Computed values

At the r2SCAN with spin–orbit coupling level, conduction electrons in RbSn2Cl5 (space group #140) shows a maximum S²σ/τ at 300 K for abs(S) ≥ 100 μV/K of 7.5 ×10¹⁰ W/(m K² s).
At the r2SCAN+rVV10 level, the (10-17) face of InSn3Sb (space group #166) shows a work function φ of 4.37 eV.
At the r2SCAN level, Li4CoH6 (space group #128) shows an energy width ΔE of the hyperbolic window of 0.00 eV and an average imaginary part of the interband relative permittivity (800–2500 nm) of 7.6.
At the r2SCAN with HSE06 band edges level, substitutional Al on the Ti site in Ag2TiF6 (space group #136) (remark: further charges may be stable) shows a PL FWHM (300 K, electron capture, initial charge 0) of 0.64 eV.
According to r2SCAN+rVV10, Ag2Cl13 (space group P-1) has a Cl–Cl nearest-neighbor distance of 2.00 Å and an Ag–Cl nearest-neighbor distance of 2.33 Å.
According to r2SCAN+rVV10, RbTaTe3 (space group #194) has an ε2 at 3 eV excluding the intraband (Drude) term of 4.9 and an ε2 at 5 eV excluding the intraband (Drude) term of 4.4.
According to r2SCAN, SrPt2O6 (space group #162) (at a temperature of 600 K) has a median speed of heat-carrying phonons along the highest-κ direction of 1.9 km/s and a τ_median of heat carriers along the axis of largest κ of 4.6 ps.
At the r2SCAN level, Rb2TiSi6O15 (space group #9) shows an electron–LO-phonon coupling constant αe of 18.4, a valence-band Fröhlich constant of 12.9 and a mean LO phonon frequency ωLO of 59 meV.
According to r2SCAN+rVV10, FeAsSe (space group #14) has a modulus of elasticity in shear of 115 GPa and a Young's modulus of elasticity of 271 GPa.
At the HSE06 level, SrCa3Cl8 (space group #221) shows a calculated direct gap Eg^dir of 6.31 eV.
According to r2SCAN0, CdCl2-type CoCl2 (space group R-3m) (on the r2SCAN+U+rVV10 structure) has a calculated direct gap Eg^dir of 5.78 eV. In experiments on it, the optical gap is 3.35 eV (single crystal, charge-transfer absorption edge).
According to r2SCAN+rVV10 with HSE06 band edges, the cubic LuNiSb(110)/tetragonal CuGaSe2(110) heterointerface has a band offset VBM(LuNiSb) − VBM(CuGaSe2) of 0.610 eV and a band offset CBM(LuNiSb) − CBM(CuGaSe2) of -0.410 eV.
According to r2SCAN+U+rVV10, LiTiBr4 (space group #10) has a hole density-of-states effective mass of 10 m₀, an effective valence band density of states (300 K) of 7.9e+20 cm⁻³ and a splitting between the top valence band and the next same-spin band of 0.73 eV.
According to r2SCAN with spin–orbit coupling, conduction electrons in D022 VAl3 (remark: The undoped crystal's own electrons and holes change the coefficient by 10 μV/K or more up to 10²⁰ per cm³ at 300 K, up to 10²¹ at 600 K and up to 10²¹ at 900 K, and the second set's often at heavier doping and lower temperature too. Those values, of which some even have their sign reversed, hang on the overlap, and on giving electrons and holes the same relaxation time. HSE06 gives these bands no gap) has a thermopower at 600 K for a doping level of 1e+18 cm⁻³ of 3 μV/K, a thermopower at 600 K for a doping level of 1e+19 cm⁻³ of 3 μV/K, a thermopower at 600 K for a doping level of 1e+20 cm⁻³ of -3 μV/K and a thermopower at 600 K for a doping level of 1e+21 cm⁻³ of -40 μV/K.
At the SevenNet-0 (machine-learned potential) level, Cs2SeS2 (space group #36) (uniaxially strained by -1% along [001]) shows a cell volume per atom of 37.9 Å³ per atom.
At the HSE06 level, YbAgGe (space group P-62m) shows an E_f of -0.41 eV/atom.
At the r2SCAN level, Ca2V2O7(O2) (space group C2/c) shows a total magnetic moment per atom of 0.00 μB per atom.
At the r2SCAN level, Tm2Ni21B6 (space group #225) shows a σ_abs/V for a small spherical nanoparticle in water at λ = 400–700 nm of 18 μm²/μm³ and a σ_abs/V for a small spherical nanoparticle in water at λ = 700–1350 nm of 4.7 μm²/μm³.
According to r2SCAN, CaAu (space group #63) has a modulus of elasticity in shear of 20 GPa and a Young's modulus of elasticity of 54 GPa.
According to r2SCAN+rVV10, ZrNBr on HfS3 has a binding energy Eb of 15.20 meV Å⁻², a d_int of 3.43 Å and a dipole-induced potential step at the interface of 0.018 eV.
At the HSE06 level, Sr3V2AsO7 (space group #8) (closely spaced impurity pair) (remark: doubtful) shows a calculated largest energy gap near the Fermi level of 1.336 eV.
At the an optimally tuned hybrid with spin-orbit coupling level, In2BP3O12 (space group P63/m) (on the r2SCAN structure) shows a calculated VBM–CBM gap of 7.97 eV.
At the r2SCAN+rVV10 level, SnSb (space group R3m) shows a cell volume per atom of 34.6 Å³ per atom. As measured, SnSb (Fm-3m) has a volume of 28.79 Å³/atom (diffraction).
According to PBEsol, Nb2MoPd (space group #123) has a lowest zone-centre optic mode frequency (negative when imaginary) of 130.9 cm^-1.
At the r2SCAN level, YCu3Zn2 (space group #65) shows an electronic DOS at the Fermi energy of 0.53 per eV per atom.
At the r2SCAN with HSE06 band edges level, substitutional Fe on the Si site in BaSiO3 (space group #19) shows an ε(2-/-) − Ev of 5.11 eV, an Ec − ε(2-/-) of 1.27 eV and an ε(3-/2-) − Ev of 6.22 eV.
According to r2SCAN, Fe3Pt4Ga (space group #47) has a stiffness matrix element C11 of 314 GPa, a stiffness matrix element C12 of 159 GPa, a stiffness matrix element C13 of 160 GPa, a stiffness matrix element C22 of 290 GPa, a stiffness matrix element C23 of 179 GPa and a stiffness matrix element C33 of 279 GPa.
At the N12 level, an isolated sheet of ScHCl (space group #166) (3-layer) shows a N(E) within ~0.2 eV of EF of 0.222 states/eV per atom.
At the r2SCAN level, AgZn6Ga (space group #38) shows a σ_abs/V for a small spherical nanoparticle in water at λ = 400–700 nm of 7.7 μm²/μm³ and a σ_abs/V for a small spherical nanoparticle in water at λ = 700–1350 nm of 0.68 μm²/μm³.
At the r2SCAN level, TiTa8 (space group #139) shows a Bader volume averaged over Ti sites of 11.6 Å³ and a Bader volume averaged over Ta sites of 18.7 Å³.
According to r2SCAN, the (1 0 0) face of Al4GeAs2Se (space group #82) has a surface formation energy of 1.10 J/m^2.
According to r2SCAN+rVV10, the cubic CuCl(100)/tetragonal ZnGeP2(100) interface, coincidence cell 2 has a closest atomic contact across the interface of 2.17 Å.